MgCr2O4 (Fd-3m): calculated and measured properties

Formation energy
- calculated, r2SCAN0: -2.787 eV/atom
- calculated, MS2: -2.538 eV/atom
- calculated, DFT-LDA: -2.428 eV/atom
- calculated, DFT (PBE): -2.22 eV/atom
- calculated, revPBE: -2.098 eV/atom
- calculated, vdW-DF-cx: -2.315 eV/atom
- calculated, DFT (PBEsol): -2.243 eV/atom
- calculated, optB86b-vdW: -2.386 eV/atom
- calculated, LAK: -2.719 eV/atom
- calculated, RPBE: -2.093 eV/atom
- calculated, HSE06 hybrid DFT: -2.552 eV/atom
- calculated, r2SCAN meta-GGA: -2.637 eV/atom
- calculated, r2SCAN+U: -2.621 eV/atom
- calculated, BEEF-vdW: -2.288 eV/atom
- measured: -1784.1 kJ/mol, or -2.6415 eV/atom (formation enthalpy, 298 K)
- measured: -1778 kJ/mol, or -2.632 eV/atom (formation enthalpy, 298 K, Kubaschewski's thermochemical tables)

Heat capacity at 300 K
- calculated, r2SCAN, quasi-harmonic to first order, at constant pressure, with the electrons' part, if any: 125.3 J/(K mol MgCr2O4)
- calculated, r2SCAN+U, quasi-harmonic to first order, at constant pressure, with the electrons' part, if any: 124.6 J/(K mol MgCr2O4)
- calculated, PET-OMat, quasi-harmonic to first order, at constant pressure, on a structure that the potential relaxed and DFT didn't, by a learned potential: 128.1 J/(K mol MgCr2O4)
- measured: 127 J/(mol K) (heat capacity, 298 K)
- measured: 126.8 J/(mol K) (heat capacity, 298 K)
- measured: 30.32 cal/(mol K) (heat capacity, 298 K)

Volume
- calculated, SCAN: 10.26 Å³/atom
- calculated, PBE0: 10.3 Å³/atom
- calculated, BLYP: 10.81 Å³/atom
- calculated, r2SCAN meta-GGA: 10.33 Å³/atom
- calculated, B3LYP: 10.53 Å³/atom
- calculated, DFT (PBEsol): 10.18 Å³/atom
- calculated, vdW-DF-cx: 10.29 Å³/atom
- calculated, DFT (PBE): 10.54 Å³/atom
- calculated, HSE06 hybrid DFT: 10.3 Å³/atom
- calculated, r2SCAN+U: 10.38 Å³/atom
- calculated, DFT-LDA: 9.81 Å³/atom
- calculated, PBE+D3: 10.34 Å³/atom
- calculated, revPBE+D3: 10.36 Å³/atom
- calculated, rev-vdW-DF2: 10.37 Å³/atom
- measured: 10.33 Å³/atom (diffraction)
- measured: 10.33 Å³/atom (diffraction)
- measured: 10.32 Å³/atom (293 K, diffraction)